First-principles data

NaTlO$_{2}$ (I4$_{1}$/amd), (101) slab, d$_{slab}$ = 12.8 Å / PBEsol / surface ionization energy 4.78 eV
ordered Ta$_{0.5}$Nb$_{0.5}$O$_{2}$ (P2$_{1}$), (011) slab / r2SCAN (remark: may be polar) / surface energy 1.26 J/m2
NbSBr$_{3}$ (C2/c) / r2SCAN+rVV10 / mean electron mass 3.30 m_e
SrPa$_{2}$S$_{6}$ (P$\bar{3}$1m) / r2SCAN+rVV10 shifted to the HSE06 gap / refractive index at long wavelengths 2.40 / electronic permittivity 5.75 / refractive index at 589 nm 2.59 / birefringence at long wavelengths 0.207 / birefringence at 589 nm 0.278 / Abbe number 8.3
Ti$_{6}$IrGa$_{2}$ (P$\bar{6}$2m) / HSE06 / calculated band gap 0.00 eV
ordered Hg$_{0.25}$Cd$_{0.75}$Te (P$\bar{4}$m2), 300 K / r2SCAN+rVV10 / cubic forces at classical thermal displacements percent of harmonic 25 / four phonon percent of heat carrying phonons scattering 36 / tunnelling percent of conductivity 8
KMoO$_{2}$(PO$_{4}$) (Fddd) / r2SCAN / gap slope with pressure 48.7 meV/GPa / calculated gap slope with log volume -1.92 eV / calculated least direct gap slope with log volume -1.92 eV / hydrostatic bulk modulus 39.5 GPa
Ra2CuHgO4 (P4/mmm) / r2SCAN / sizes of spin moments (with spin-orbit coupling, Cu) 0.47 μB
CsSc(SO$_{4}$)$_{2}$ (P$\bar{3}$m1), (10$\bar{1}$3) slab / r2SCAN+rVV10 / surface energy 0.50 J/m2
ScAg$_{6}$Zn$_{5}$ (Cmmm) / r2SCAN / interband ε2 (0.5 eV) 92 / interband ε2 (0.75 eV) 65 / interband ε2 (1 eV) 59 / interband ε2 (1.25 eV) 39 / interband ε2 (1.5 eV) 31 / interband ε2 (2 eV) 21
V$_{4}$Al$_{5}$ (C2/m) / r2SCAN / elastic constant (C44) 131 GPa / elastic constant (C55) 91.2 GPa / elastic constant (C66) 119 GPa / elastic constant (C15) -24.4 GPa / elastic constant (C25) 15.9 GPa / elastic constant (C35) 25.3 GPa
Sc2CuN (P4/mmm) / r2SCAN / density 4.91 g/cm³ / energy above competing phases 77 meV/atom / cohesive energy 5.33 eV/atom / states at Fermi level 0.30 per eV per atom
LaRuSi (P4/nmm) / r2SCAN / volume 21.6 Å³/atom; vs experiment: volume = 20.92 Å³/atom (diffraction)
Fm$\bar{3}$m Al(100) on P6$_{3}$/mmc CaIn$_{2}$P$_{2}$(0001), coincidence cell 3 / r2SCAN+rVV10 / shortest distance across 2.77 Å / interface dipole -0.0196 eV
dolomite-type BaSn(BO$_{3}$)$_{2}$, electron transport / HSE06 + spin-orbit coupling / Seebeck coefficient at 900 K (doping 1e+18 per cm³) -610 μV/K / Seebeck coefficient at 900 K (doping 1e+19 per cm³) -413 μV/K / Seebeck coefficient at 900 K (doping 1e+20 per cm³) -225 μV/K / Seebeck coefficient at 900 K (doping 1e+21 per cm³) -81 μV/K
beta-SrBr$_{2}$ (Fm$\bar{3}$m) / optB88-vdW / lowest optical phonon at the zone centre (negative if imaginary) 111.3 cm⁻¹